[r²SCAN+rVV10] RbLiSnSb2 (rubidium lithium tin antimonide) in I-4m2: absolute value of the nuclear quadrupole coupling constant of lithium = 0.091 MHz, highest Li NQR frequency = 0.045 MHz, zz component of the Sn electric-field-gradient tensor in its principal axis system = 1.07 ×10²¹ V/m², electric field gradient asymmetry η at the tin nucleus = 0.00, zz component of the Sb electric-field-gradient tensor in its principal axis system = -43.1 ×10²¹ V/m², electric field gradient asymmetry η at the antimony nucleus = 0.39
[r²SCAN+rVV10] C10H12Br6N4O in Fdd2: average Bader charge of C = 0.31 e, average Bader charge of H = 0.39 e, average Bader charge of O = -1.24 e, average Bader charge of N = -1.25 e, average Bader charge of Br = -0.26 e
[r2SCAN] Rh2HfGe (rhodium hafnium germanide) in I4/mmm: Rh 4d PDOS at E_F (states/eV/Rh atom) = 0.21, Hf 5d PDOS at E_F (states/eV/Hf atom) = 0.20, Ge 4s PDOS at E_F (states/eV/Ge atom) = 0.007, Ge 4p PDOS at E_F (states/eV/Ge atom) = 0.16
[r2SCAN] MgO (magnesium oxide) in P42/mnm, -0.5% uniaxial strain along [110]: atomic volume = 12.3 A^3/atom; vs experiment: unstrained MgO (Fm-3m): volume 9.34 Å³/atom (diffraction)
[r2SCAN] SrTiN2 in P4/nmm, at 600 K: a-axis lattice thermal conductivity = 5.7 W/mK, b-direction phonon thermal conductivity k_ph = 5.7 W/mK, lattice thermal conductivity along the c axis = 4.8 W/mK
[r²SCAN with spin–orbit coupling] Cu2InAlTe4 (copper indium aluminum telluride) in I-42m, hole transport (remark: The undoped crystal's own electrons and holes change the coefficient by 10 μV/K or more up to 10¹⁸ per cm³ at 600 K and up to 10¹⁹ at 900 K, and the second set's often at heavier doping and lower temperature too. Those values, of which some even have their sign reversed, hang on the gap, and on giving electrons and holes the same relaxation time. r2SCAN usually makes a gap too narrow. HSE06 gives these bands a gap of 1.00 eV): maximum S²σ/τ at room temperature = 5.5 ×10¹⁰ W/(m K² s), maximum S²σ/τ at 600 K = 20 ×10¹⁰ W/(m K² s), maximum S²σ/τ at 900 K = 43 ×10¹⁰ W/(m K² s)
[r2SCAN] MgMnAu2 in P4/mmm, V substituting for Mn, 1 in 8: mean density of states in a window of roughly ±0.4 eV centred on E_F = 0.403 states/eV per atom, degree of spin polarisation around E_F = -0.69 %, net μ_spin per cell = 33.87 μB, largest atomic spin magnetic moment = 4.327 μB
[PBEsol] intermetallic ZrTiIr in Imma: atomic volume = 17.1 A^3/atom
[r²SCAN with spin–orbit coupling] Al2Se2S in Imm2, electrons in the conduction band: thermoelectric power (TEP) at 900 K with doping of 1e+18 per cubic centimetre = -608 uV/K, thermoelectric power (TEP) at 900 K with doping of 1e+19 per cubic centimetre = -411 uV/K, thermoelectric power (TEP) at 900 K with doping of 1e+20 per cubic centimetre = -228 uV/K, thermoelectric power (TEP) at 900 K with doping of 1e+21 per cubic centimetre = -91 uV/K
[r2SCAN] (111)-oriented A15 V3Pt surface: surface energy γ = 2.85 J m-2
[r²SCAN+rVV10] Y6Ge2Te3S in C2/m: electronic DOS at the Fermi energy = 0.32 per eV per atom
[r²SCAN+rVV10 with HSE06 band edges] Ag2CdSnSe2S2 in Fmm2, V(S) defect (remark: further charges may be stable): PL FWHM (300 K, hole capture, initial charge +1) = 0.22 eV
[r2SCAN] Si, Sb(Si)-Si(i): E_bind for Sb(Si)¹⁺ + Si(i)²⁺ ⇌ (Sb(Si)-Si(i))³⁺ (isolated defects minus complex) = -0.71 eV, E_bind for Sb(Si)¹⁺ + Si(i)¹⁺ ⇌ (Sb(Si)-Si(i))²⁺ (isolated defects minus complex) = -0.26 eV, E_bind for Sb(Si)¹⁺ + Si(i)¹⁻ ⇌ (Sb(Si)-Si(i))⁰ (isolated defects minus complex) = 0.22 eV
[PET-OMAD-S (machine-learned potential)] intermetallic BaMg3La2 in P4/mmm, -4.5% uniaxial strain along [110], other dimensions held (remark: without LO-TO splitting): ω_max(Γ) = 219 cm^-1
[r2SCAN] Sr2ZnZrS5 (strontium zinc zirconium sulfide) in Cmc21: average on-site force constant of Sr = 75 N/m, average on-site force constant of Zn = 108 N/m, average on-site force constant of Zr = 151 N/m, average on-site force constant of S = 111 N/m
[rVV10] C4H4N6S5 in P21/c (remark: without LO-TO splitting): ω_max(Γ) = 3470 cm^-1
[PBEsol] Gd2B (gadolinium boride) in R-3m (remark: without LO-TO splitting): ω_max(Γ) = 390 cm^-1
[HSE06] β-Ga2O3 in C2/m, Ca(Ga)-Sn(Ga): total magnetisation (charge state +1) = 1 μB, total magnetisation (charge state 0) = 0 μB
[r2SCAN] Na3La9O3(BO3)8 in P-62m, at 300 K: median free path ℓ of the phonons that carry heat = 27 nm, thermal-conductivity-weighted median phonon group velocity = 2.8 km s⁻¹, median phonon lifetime (heat-carrying modes) = 6.4 ps
[r²SCAN+rVV10] SnNb2Te4 (tin niobium telluride) in P21/c: bulk modulus K = 37 GPa
[r2SCAN] (100)-oriented A15 Zr3Au surface, terminated by half a plane of Zr over Zr2Au: average surface energy = 1.89 J m-2, mean direction-averaged surface stress (tensile positive) = 1.8 N/m
[PBEsol] intermetallic Mg2ScCu in F-43m: C44 = 52.13 GPa, isotropically averaged Drude plasma energy = 3.768 eV, orientation-averaged ρλ product = 16.08 10⁻¹⁶ Ω m², Poisson's ratio (Voigt–Reuss–Hill average) = 0.272, longitudinal sound velocity v_l (polycrystalline) = 5.444 km s⁻¹, aggregate shear-wave velocity V_S = 3.048 km s⁻¹
[r2SCAN] intermetallic ZrTiSn in Pnma: heat of formation = -0.51 eV/atom
[r²SCAN with HSE06 band edges] tetragonal As2O5, Mo(As) defect, site 4a at 0.1 0.1 0: PL FWHM (300 K, hole capture, initial charge 0) = 0.68 eV